According to HSE06, ordered TiS0.5Se0.5Te [#5] (fixed Sn2SSeTe2 cell) has a computed smallest direct gap of 0.744 eV.
According to HSE06, Pb3 Se4 Sn1 [#12] (pressurized to 3 GPa) has a computed smallest direct gap of 0.255 eV.
At the HSE06+D3(BJ) level, S3 Se3 Ti2 Zr1 [#156] shows a computed smallest direct gap of 0.787 eV.
Measurements on unstrained InS (Pnnm) find a smallest direct gap of 2.44 eV (single crystal, 300 K, optical measurements). At the mTASK level, InS [R-3m] (+3% shear strain between [11-20] and [0001]) shows a computed smallest direct gap of 2.299 eV.
At the HISS+SOC level, SrYAgSe3 [Cmcm] shows a computed smallest direct gap of 2.706 eV.
According to HSE06, ordered In0.25Al0.75P [#215] (fixed InAl3As4 cell) has a computed smallest direct gap of 2.525 eV.
At the HSE06 level, La2 Mg1 O6 Zr1 [#14] shows a computed smallest direct gap of 5.976 eV.
According to DSH+SOC, C8H5ClAs4 [#2] has a computed smallest direct gap of 2.600 eV.